Q: What does r²SCAN+rVV10 give for monoclinic Sr6Se5 [C2/m]?
A: The elastic constant (C46) is 6.9 GPa.

Q: What does DFT-r2SCAN give for hexagonal Hf3Cu2In3 [P-62m] (remark: metallic, and in good metals electrons carry most of the heat)?
A: The bulk over shear modulus is 2.06, the longitudinal sound speed is 4.19 km/s, the transverse sound speed is 2.28 km/s, the mean sound speed is 2.54 km/s, the Debye temperature is 283 K and the minimum lattice thermal conductivity is 0.68 W/(m K).

Q: What does r²SCAN+SOC give for n-type carriers in cubic Ag3Sn2Si3P6 [I-43m] (remark: The undoped crystal's own electrons and holes change the coefficient by 10 μV/K or more up to 10¹⁹ per cm³ at 600 K and up to 10²⁰ at 900 K, and the second set's often at heavier doping and lower temperature too. Those values hang on the gap, and on giving electrons and holes the same relaxation time. r2SCAN usually makes a gap too narrow. HSE06 gives these bands a gap of 0.49 eV)?
A: The Seebeck coefficient at 600 K (doping 1e+18 per cm³) is -64 μV/K, the Seebeck coefficient at 600 K (doping 1e+19 per cm³) is -212 μV/K, the Seebeck coefficient at 600 K (doping 1e+20 per cm³) is -217 μV/K and the Seebeck coefficient at 600 K (doping 1e+21 per cm³) is -93 μV/K.

Task: estimate the r²SCAN+SOC result for a boron-on-germanium substitution in orthorhombic copper germanium sulphide [Imm2] (sublattice concentration 1/5) (remark: doubtful: it includes the strain energy of another functional's geometry).
Answer: substitution energy 0.00 eV

Task: estimate the DFT-r2SCAN result for cubic Ba2YVO6 [Fm-3m].
Answer: rms displacement along one axis at 298 K (Ba) 0.086 Å, rms displacement along one axis at 298 K (Y) 0.062 Å, rms displacement along one axis at 298 K (V) 0.066 Å and rms displacement along one axis at 298 K (O) 0.093 Å

Q: What does DFT-r2SCAN give for orthorhombic ordered Ba1.5Sr1.5Ag2 [Amm2]?
A: The unscreened plasma energy of free electrons is 2.09 eV, the least unscreened plasma energy over polarisations is 1.93 eV, the lowest plasmon is 8.03 eV, the plasmonic quality −ε1/ε2 at 633 nm is 0.86, the sunlight absorbed by an opaque piece is 38 % and the daylight through a 10 nm film is 50 %.

Task: estimate the r²SCAN+rVV10 with HSE06 band edges result for Mg on In's site in AgCd2InSe4 [I-42m] (in the growth that favours it most).
Answer: formation energy with Fermi level at valence band top (charge +1) 1.79 eV, formation energy with Fermi level at valence band top (charge 0) 1.12 eV and formation energy with Fermi level at valence band top (charge -1) 1.19 eV

Task: estimate the r²SCAN+rVV10 shifted to the HSE06 gap result for monoclinic LaY3Se6 [P2_1/m].
Answer: refractive index at 589 nm (at 25° from a) 2.93, refractive index at 589 nm (along b) 2.95 and refractive index at 589 nm (at 44° from c) 2.98

Task: estimate the DFT-HSE06 result for rhombohedral CrHf3Se6 [R-3].
Answer: calculated band gap 0.00 eV

Q: What does DFT-r2SCAN give for orthorhombic Ca3Mg2 [Fdd2]?
A: The resistivity times mean free path along worst axis is 17.6 ×10⁻¹⁶ Ω m².

Task: estimate the r²SCAN+rVV10 result for monoclinic Ag2Hg7P8I6 [C2/m].
Answer: field gradient Vzz (Ag) -3.78 ×10²¹ V/m² and field gradient's asymmetry (Ag) 0.51

Q: What does r²SCAN+rVV10 give for monoclinic TiSnTe6 [C2/m]?
A: The energy above hull is 9 meV/atom, the cohesive energy is 3.30 eV/atom, the density is 6.22 g/cm³ and the formation energy with spin-orbit coupling is -0.369 eV/atom.

Task: estimate the DFT-r2SCAN result for monoclinic Sr4GeN4 [P2_1/c] (T = 600 K).
Answer: lattice thermal conductivity within one 100 nm grain (a) 1.3 W/(m K), lattice thermal conductivity within one 100 nm grain (b) 0.98 W/(m K) and lattice thermal conductivity within one 100 nm grain (c) 0.98 W/(m K)

Task: estimate the DFT-r2SCAN result for monoclinic Ni2Pt2Cu3 [C2/m].
Answer: states at the Fermi level 0.66 per eV per atom

Task: estimate the DFT-r2SCAN result for rhombohedral Sc4RuCu2In [R-3m].
Answer: field gradient Vzz (Ru) 4.48 ×10²¹ V/m², field gradient's asymmetry (Ru) 0.00, quadrupole coupling size (Ru) 49.8 MHz, highest NQR line (Ru) 14.9 MHz, field gradient Vzz (Cu) -0.66 ×10²¹ V/m² and field gradient's asymmetry (Cu) 0.00

Task: estimate the r²SCAN+rVV10 shifted to the HSE06 gap result for monoclinic Li3UTe4 [P2/c].
Answer: refractive index at 589 nm (at 30° from c) 2.68, refractive index at 589 nm (along b) 2.64 and refractive index at 589 nm (at 10° from a) 2.89

Task: estimate the DFT-HSE06 result for a neutral Mn vacancy (4-fold site) in YMn7O12 [Im-3] (40-atom cell) (remark: not the ground state).
Answer: density of states within about 0.4 eV of the Fermi level 0.103 states/eV per atom, spin polarisation near the Fermi level 100 %, net spin moment of the cell 49 μB and largest spin moment on one atom 3.693 μB

Q: What does r²SCAN+U give for monoclinic ferrous tantalate [P2]?
A: The energy above hull is 7 meV/atom, the density is 8.13 g/cm³ and the formation energy with spin-orbit coupling is -2.857 eV/atom.
As measured, FeTa2O6 (tapiolite, P42/mnm) has a density of 8.17 g/cm³ (single crystal, X-ray cell dimensions).

Q: What does r²SCAN+rVV10 give for trigonal EuCd2As2 [P-3m1]?
A: The bulk modulus is 57 GPa.
When it is measured, the bulk modulus is 60 GPa (powder, room-temperature synchrotron XRD in neon to 34.6 GPa).

Q: What does r²SCAN+rVV10 give for zinc-blende CdSe [F-43m] (temperature: 300)?
A: The lattice thermal conductivity in its best direction at 300 K by the Boltzmann equation in r2SCAN is 7.08 W/(m K), the mean lattice thermal conductivity with one isotope of each element at 300 K by the Boltzmann equation in r2SCAN is 7.32 W/(m K), the share of the heat-carrying phonons' scattering that is by four-phonon collisions at 300 K by the Boltzmann equation in r2SCAN is 41.7 %, the free path beyond which half of the heat is carried at 300 K by the Boltzmann equation in r2SCAN is 147.6 nm, the lattice thermal conductivity along a at 300 K by the Boltzmann equation in r2SCAN is 7.08 W/(m K) and the lattice thermal conductivity along b at 300 K by the Boltzmann equation in r2SCAN is 7.08 W/(m K).
Measurements on CdSe (hexagonal, point group 6mm, P63mc) find a thermal conductivity of 6.2 W/(m K) (single crystal, in the basal plane, 293 K).

Q: What does r²SCAN+rVV10 give for hexagonal ordered Rb2.5Li0.5Bi [P6_3/mmc]?
A: The energy above hull is 18 meV/atom, the cohesive energy is 1.85 eV/atom, the density is 3.78 g/cm³ and the formation energy with spin-orbit coupling is -0.488 eV/atom.

Task: estimate the r²SCAN+rVV10 result for triclinic Fe(C3H6O)2(SCN)2 [P-1].
Answer: hole mass (along a) 4.0 m_e

Q: What does r²SCAN+rVV10 give for rhombohedral Tl4Bi3MnS8 [R-3m]?
A: The sizes of spin moments (with spin-orbit coupling, Mn) is 4.27 μB and the net spin moment (with spin-orbit coupling) is 4.40 μB per formula unit.

Q: What does r²SCAN+U give for monoclinic Ba2LaMoO6 [C2/m]?
A: The formation energy is -2.99 eV/atom.